First-principles data

At the PBEsol+DMFT level, Ti7AlN2 [Fm-3m, #225] shows an electronic heat capacity coefficient γ of 44.27 mJ/(mol K²). At the r²SCAN level, PdAgAuIn [I-4m2, #119] shows an energy above hull of 33 meV/atom, a cohesive energy of 3.49 eV/atom, a states at Fermi level of 0.35 per eV per atom, an unenhanced Sommerfeld coefficient of 3.28 mJ/(mol K²), a density of 12.55 g/cm³ and a formation energy with spin-orbit coupling of -0.295 eV/atom. At the r²SCAN level, KYbSiS4 [P21, #4] shows a vibrational entropy (50 K) of 28.0 J/(mol K), a vibrational entropy (100 K) of 79.1 J/(mol K), a vibrational entropy (200 K) of 162.4 J/(mol K), a vibrational entropy (298 K) of 221.2 J/(mol K), a vibrational entropy (600 K) of 335.3 J/(mol K) and a vibrational entropy (1000 K) of 422.8 J/(mol K). According to r²SCAN, stannite CuZn2GaSe4 has a vibrational entropy (50 K) of 36.8 J/(mol K), a vibrational entropy (100 K) of 105.6 J/(mol K), a vibrational entropy (200 K) of 214.4 J/(mol K), a vibrational entropy (298 K) of 288.0 J/(mol K), a vibrational entropy (600 K) of 423.2 J/(mol K) and a vibrational entropy (1000 K) of 524.8 J/(mol K). According to r²SCAN, baddeleyite-type tantalum oxynitride (TaON) has a volume at 300 K of 10.75 Å³/atom, a density at 300 K of 10.87 g/cm³, a static bulk modulus of 291 GPa, a bulk modulus at 0 K of 284 GPa, a bulk modulus at 300 K of 282 GPa and a heat capacity at constant pressure at 300 K of 53.4 J/(mol K). In the lab, it shows a volume of 10.66 Å³/atom (diffraction). According to r²SCAN, CaCu6Ga2 [P4/mmm, #123] has an energy above hull of 41 meV/atom, a cohesive energy of 3.62 eV/atom, a states at Fermi level of 0.34 per eV per atom, an unenhanced Sommerfeld coefficient of 7.20 mJ/(mol K²) and a density of 6.99 g/cm³. At the r²SCAN+rVV10 level, ZrTeSeS [P21/m] shows an isochoric heat capacity (50 K) of 31.2 J/(mol K), an isochoric heat capacity (100 K) of 63.2 J/(mol K), an isochoric heat capacity (200 K) of 87.2 J/(mol K), an isochoric heat capacity (298 K) of 93.6 J/(mol K), an isochoric heat capacity (600 K) of 98.0 J/(mol K) and an isochoric heat capacity (1000 K) of 99.2 J/(mol K). According to r²SCAN, CoPt [R-3m] has an energy above hull of 122 meV/atom, a cohesive energy of 5.22 eV/atom, a states at Fermi level of 0.81 per eV per atom, an unenhanced Sommerfeld coefficient of 3.80 mJ/(mol K²), a density of 15.78 g/cm³ and a formation energy with spin-orbit coupling of -0.007 eV/atom. As measured, CoPt (P4/mmm) has a formation enthalpy of -26.8 kJ/mol (ordered). As measured, CoPt (phase not stated) has a density of 15.7 g/cm³ (X-ray density). At the r²SCAN level, crystalline Au2Ga shows a volume change on forming from the elements of -4.95 %, a heat of formation of -39.6 kJ/mol, an energy above competing phases of 2.64 kJ/mol, a Young's modulus of 87.0 GPa, a bulk modulus of 122 GPa and a shear modulus of 32 GPa. According to PBEsol+DMFT, W2Co6AlCu3 [I4mm, #107] has an electronic heat capacity coefficient γ of 79.54 mJ/(mol K²). According to PBEsol+DMFT, PtCoGeSi [P4mm] (on the lattice of PtTiGeSi) has an electronic heat capacity coefficient γ of 10.268 mJ/(mol K²). At the r²SCAN level, ZrTa5Nb4 [P4/mmm] shows an energy above hull of 49 meV/atom, a cohesive energy of 7.08 eV/atom, a states at Fermi level of 1.29 per eV per atom, an unenhanced Sommerfeld coefficient of 30.4 mJ/(mol K²), a density of 12.25 g/cm³ and a formation energy with spin-orbit coupling of 0.042 eV/atom. At the r²SCAN+rVV10 level, NbSbSe4 [C2/m] shows an energy above hull of 48 meV/atom, a cohesive energy of 3.99 eV/atom, a states at Fermi level of 0.20 per eV per atom, an unenhanced Sommerfeld coefficient of 2.88 mJ/(mol K²), a density of 5.79 g/cm³ and a formation energy with spin-orbit coupling of -0.587 eV/atom. According to r²SCAN+rVV10, Au2PuBr6 [C2/c] has an energy above hull of 72 meV/atom, a cohesive energy of 3.11 eV/atom, a states at Fermi level of 0.54 per eV per atom, an unenhanced Sommerfeld coefficient of 11.34 mJ/(mol K²), a density of 6.55 g/cm³ and a formation energy with spin-orbit coupling of -0.858 eV/atom. At the r²SCAN level, LaAu5Ga2Sn [P4/mmm, #123] shows an energy above hull of 38 meV/atom, a cohesive energy of 3.77 eV/atom, a states at Fermi level of 0.38 per eV per atom, an unenhanced Sommerfeld coefficient of 8.10 mJ/(mol K²), a density of 12.65 g/cm³ and a formation energy with spin-orbit coupling of -0.439 eV/atom. According to PBEsol+DMFT, CoSn4 [P4/nbm, #125] (-0.5% biaxial strain in the (001) plane) has an electronic heat capacity coefficient γ of 6.275 mJ/(mol K²). At the PBEsol+DMFT level, the (110) surface of RuRh2Pd [P4/mmm] (3.8 Å film) shows an electronic heat capacity coefficient γ of 28.588 mJ/(mol K²). At the PBEsol+DMFT level, the (010) surface of CoCu3 [C2/m] (3.7 Å film) shows an electronic heat capacity coefficient γ of 51.24 mJ/(mol K²). At the r²SCAN level, Sc5TiRu6 [Cmmm, #65] shows an energy above hull of 7 meV/atom, a cohesive energy of 5.82 eV/atom, a states at Fermi level of 0.71 per eV per atom, an unenhanced Sommerfeld coefficient of 20.2 mJ/(mol K²) and a density of 7.64 g/cm³. At the r²SCAN level, Mg2HfO4 [C2/m, #12] shows an isochoric heat capacity (50 K) of 14.7 J/(mol K), an isochoric heat capacity (100 K) of 44.8 J/(mol K), an isochoric heat capacity (200 K) of 98.7 J/(mol K), an isochoric heat capacity (298 K) of 129.5 J/(mol K), an isochoric heat capacity (600 K) of 161.0 J/(mol K) and an isochoric heat capacity (1000 K) of 169.4 J/(mol K). According to r²SCAN+rVV10, amorphous BMgOxNy (B:Mg = 53:47, O:N = 71:29) (remark: a learned potential made the glass) has a vibrational entropy at 300 K of 1.60 k_B per atom and a zero-point energy of 108 meV/atom. According to r²SCAN, NiP [Pbca] has an energy above hull of 17 meV/atom, a cohesive energy of 4.49 eV/atom, a states at Fermi level of 0.29 per eV per atom, an unenhanced Sommerfeld coefficient of 1.38 mJ/(mol K²) and a density of 5.96 g/cm³. At the r²SCAN+U level, BiCoRuO6 [P312] shows an energy above hull of 9 meV/atom, a states at Fermi level of 0.22 per eV per atom, an unenhanced Sommerfeld coefficient of 4.68 mJ/(mol K²), a density of 7.39 g/cm³ and a formation energy with spin-orbit coupling of -1.136 eV/atom. At the PBEsol+DMFT level, NbNiSi [Imma, #74] shows an electronic heat capacity coefficient γ of 5.394 mJ/(mol K²). According to PBEsol+DMFT, a sheet of NiSe2 [P-3m1] (1 layer) has an electronic heat capacity coefficient γ of 3.177 mJ/(mol K²). At the r²SCAN level, HfNb3S6 [P6322, #182] shows an energy above hull of 23 meV/atom, a cohesive energy of 5.77 eV/atom, a states at Fermi level of 0.37 per eV per atom, an unenhanced Sommerfeld coefficient of 8.6 mJ/(mol K²), a density of 5.74 g/cm³ and a formation energy with spin-orbit coupling of -1.433 eV/atom. At the r²SCAN level, ScCuAu [I4mm, #107] shows an energy above hull of 9 meV/atom, a cohesive energy of 4.37 eV/atom, a states at Fermi level of 0.34 per eV per atom, an unenhanced Sommerfeld coefficient of 2.40 mJ/(mol K²), a density of 10.16 g/cm³ and a formation energy with spin-orbit coupling of -0.604 eV/atom. According to r²SCAN, Y3Pd2Si3 [Cmcm, #63] has a heat capacity at constant pressure at 300 K of 191.2 J/(mol K), a specific heat at 300 K of 0.340 J/(g K) and an electrons part of heat capacity of 1.6 J/(mol K). At the r²SCAN level, Y3Ag2Al3 [Cmcm, #63] shows an energy above hull of 25 meV/atom, a cohesive energy of 4.06 eV/atom, a states at Fermi level of 0.57 per eV per atom, an unenhanced Sommerfeld coefficient of 10.80 mJ/(mol K²) and a density of 5.21 g/cm³. At the r²SCAN level, Fe13Si2 [P-1, #2] shows an energy above hull of 9 meV/atom, a cohesive energy of 4.79 eV/atom, a states at Fermi level of 0.47 per eV per atom, an unenhanced Sommerfeld coefficient of 16.5 mJ/(mol K²) and a density of 7.50 g/cm³. According to r²SCAN, CrRhIr2 [Amm2, #38] has an energy above hull of 34 meV/atom, a cohesive energy of 5.98 eV/atom, a states at Fermi level of 0.85 per eV per atom, an unenhanced Sommerfeld coefficient of 8.00 mJ/(mol K²), a density of 16.43 g/cm³ and a formation energy with spin-orbit coupling of -0.188 eV/atom. According to r²SCAN, CoPd2S4 [Imma, #74] has an energy above hull of 61 meV/atom, a cohesive energy of 3.94 eV/atom, a states at Fermi level of 0.46 per eV per atom, an unenhanced Sommerfeld coefficient of 7.56 mJ/(mol K²) and a density of 5.67 g/cm³.